compound & space group & system & theory & remark & result & measured \\
\hline
SrCaSn & Pnma, orthorhombic & - & Boltzmann equation in r2SCAN+rVV10 & - & share of the lattice thermal conductivity that is tunnelling between modes at 300 K by the Boltzmann equation in r2SCAN 5.01 %; ratio of the best direction's lattice thermal conductivity to the worst's at 300 K by the Boltzmann equation in r2SCAN 1.23; lattice thermal conductivity in its worst direction at 300 K by the Boltzmann equation in r2SCAN 1.97 W/(m K); mean width of the phonons, as a share of their frequency, at 300 K by the Boltzmann equation in r2SCAN 1.27 %; mean lattice thermal conductivity in r2SCAN with dispersion forces at 300 K 2.17 W/(m K) & - \\
Cs$_2$SrZn$_2$S$_4$ & C2/m, monoclinic & - & WC & - & volume 27.1 Å³ per atom & - \\
Li$_2$SbPO$_2$F$_6$ & P1, triclinic & - & DFT (r2SCAN) & - & mean Bader basin volume (Li) 3.1 Å³; mean Bader basin volume (Sb) 20.1 Å³; mean Bader basin volume (P) 2.9 Å³; mean Bader basin volume (O) 17.6 Å³; mean Bader basin volume (F) 16.2 Å³ & - \\
Hf$_2$Ga & I4/mcm, tetragonal & dilute solid solution of scandium & DFT (r2SCAN) & it replaces Hf; with a chemical potential of -0.09 eV for the replaced atom & heat of solution from its element 0.26 eV & - \\
Ag₂HgS₂SnTe₂ & C2, monoclinic & free carriers (electrons) & r2SCAN + spin-orbit coupling & The undoped crystal's own electrons and holes change the coefficient by 10 μV/K or more up to 10¹⁸ per cm³ at 600 K and up to 10¹⁹ at 900 K, and the second set's often at heavier doping and lower temperature too. Those values hang on the gap, and on giving electrons and holes the same relaxation time. r2SCAN usually makes a gap too narrow. HSE06 gives these bands a gap of 0.58 eV & highest power factor over relaxation time (300 K) 3.0 ×10¹⁰ W/(m K² s); highest power factor over relaxation time (600 K) 11 ×10¹⁰ W/(m K² s); highest power factor over relaxation time (900 K) 21 ×10¹⁰ W/(m K² s) & - \\
RbNaInCl3 & P21/m & - & r2SCAN+rVV10 & - & distance to the next valence band 0.17 eV & - \\
Sr3Ta6Si4O26 & P-62m & N on O's site, site 3g at 0.71 0 0.5 & hybrid DFT (HSE06) & further charges may be stable & transition level above valence band (+3/+2) 1.54 eV; transition level below conduction band (+3/+2) 3.17 eV; transition level above valence band (+2/+1) 1.90 eV; transition level below conduction band (+2/+1) 2.80 eV; transition level above valence band (+1/-1) 2.06 eV; transition level below conduction band (+1/-1) 2.65 eV & - \\
Sc$_{12}$Ni$_5$In & Immm, orthorhombic & - & DFT (r2SCAN) & - & electrons per atom (filled shells, Sc 3d) 1.9; band centre from the Fermi level (filled shells, Sc 3d) -1.45 eV; electrons per atom (filled shells, Ni 3d) 8.9; band centre from the Fermi level (filled shells, Ni 3d) -2.30 eV; electrons per atom (filled shells, In 5s) 1.3; band centre from the Fermi level (filled shells, In 5s) -5.89 eV & - \\
(110)-oriented Ag$_2$In$_2$Te$_3$S surface & C2, monoclinic & terminated by Ag over Te and, on the other side, terminated by Te over In & r2SCAN+rVV10 & - & mean surface energy 0.40 J/m²; mean tensile surface stress averaged over directions 0.4 N/m & - \\
NiAs-type chromium antimonide & P6$_3$/mmc, hexagonal & - & revTPSS & - & largest atomic moment 2.72 μB; magnetisation 0.00 T; size of the spin polarisation at Fermi level 0.00 % & ordered moment = 3.2 μB (for Cr, give or take 0.4, at 25 K, by polarised neutron diffraction, on a single crystal) \\
ordered Mg$_{0.5}$Zn$_{0.5}$Ni & P4/mmm, tetragonal & - & DFT (r2SCAN) & - & plasma frequency 5.03 eV; rms Fermi velocity 6.52 ×10⁵ m/s; resistivity times mean free path 13.4 ×10⁻¹⁶ Ω m²; lowest plasma frequency 4.39 eV; highest plasma frequency 6.10 eV; resistivity times mean free path along best axis 8.83 ×10⁻¹⁶ Ω m² & - \\
K2Pt(CN)6 & P-31m & - & DFT (r2SCAN) & - & rms displacement along one axis at 298 K (K) 0.190 Å; rms displacement along one axis at 298 K (Pt) 0.152 Å; rms displacement along one axis at 298 K (C) 0.182 Å; rms displacement along one axis at 298 K (N) 0.227 Å & - \\